DFT results

Formula, Symmetry, System, Method, Remark, Result, observed
CdZn6Se3Te4, "R3m, rhombohedral", (0001)-plane biaxial strain: +2%, r²SCAN, -, ε⊥ (normal to the (0001) plane) -1.195 %, -
Mg2Ir5GaB2, P4/mbm, -, r²SCAN, -, solar absorptance of a flat surface 47 %; localised surface plasmon Q factor (−ε1/ε2) for 300 nm light 0.00; reflectivity R(λ = 300 nm) 37 %; visible light transmittance of a film 10 nm thick 31 %; reflectance contrast between polarisations at 300 nm 3 points; second-highest principal plasma energy divided by the highest 0.69, -
TiSi3C4, P-4m2, +1% biaxial strain in the (001) plane, GGA-PBEsol, -, ε⊥ (normal to the (001) plane) -0.820 %, -
Cs3Li2Hf2Cl13, "C2, monoclinic", -, r2SCAN+rVV10, -, mass per unit volume 3.67 g/cm3; formation energy with respect to competing phases 34 meV atom⁻¹; atomization energy per atom 4.09 eV/atom, -
RbGdS2, "R-3m, rhombohedral", -, LDA, -, attenuation length at a wavelength of 30.4 nm from time-dependent DFT 34.0 nm; attenuation length at a wavelength of 58.4 nm from time-dependent DFT 14.1 nm; reflectance at a wavelength of 30.4 nm from time-dependent density functional theory 0.69 %; reflectance at a wavelength of 58.4 nm from time-dependent density functional theory 3.9 %; 1/e absorption depth at 30.4 nm normalised to that at 58.4 nm 2.4, -
ZnPt, "P-6m2, hexagonal", lattice fixed to that of LiPt, PW91, -, ρλ figure of merit for basal-plane transport 7.129 10⁻¹⁶ Ω m²; out-of-plane (c-axis) ρλ product 6.562 10⁻¹⁶ Ω m², -
Cs2AuSb, "Cmcm, orthorhombic", -, r2SCAN+rVV10, -, mass per unit volume 5.97 g/cm3; formation energy with respect to competing phases -35 meV atom⁻¹; atomization energy per atom 2.66 eV/atom, -
Y3SbSe6, P21/m, -, r2SCAN+rVV10, -, mass per unit volume 4.93 g/cm3; formation energy with respect to competing phases 38 meV atom⁻¹; atomization energy per atom 4.88 eV/atom, -
Ba2Ir2I, R-3m, "wavelength: 1550, thickness: 10", GGA-PBE, -, minimum plasma energy over polarizations 0.66 eV; spectral width of the transparent region above the lowest plasmon frequency 0.00 eV; reflectivity R(λ = 1550 nm) 31 %; localised surface plasmon Q factor (−ε1/ε2) for 1550 nm light 0.00; lightness index L* 65; CIELAB a* 5, -
SrGaSiH, P3m1, -, GGA-PBEsol, -, cell volume per atom 18 Å³/atom, volume = 19.00 Å³/atom (diffraction)
β-HgS, F-43m, -, GGA-PBEsol, -, cell volume per atom 26 Å³/atom, volume = 25.05 Å³/atom (diffraction)
YBiTe, "P4/nmm, tetragonal", -, r²SCAN, -, magnetic moment per atom 0.0 μB per atom, -
As2SeS2, P21, -, r2SCAN+rVV10, -, magnetic moment per atom 0.0 μB per atom, -
NaLi2H3, "P-3m1, trigonal", -, LDA, doubtful: it includes the strain energy of another functional's geometry, formation energy from the elements -0.5 eV/atom, -
WTe2, Pmn21, "sheet, 2 layers", PBE+D3(BJ), -, energy of cleavage 0.6 J/m2, -
Ti2PS, "P6_3/mmc, hexagonal", -, GGA-PBE, -, shear modulus of elasticity 82 GPa; Young's modulus 204 GPa, -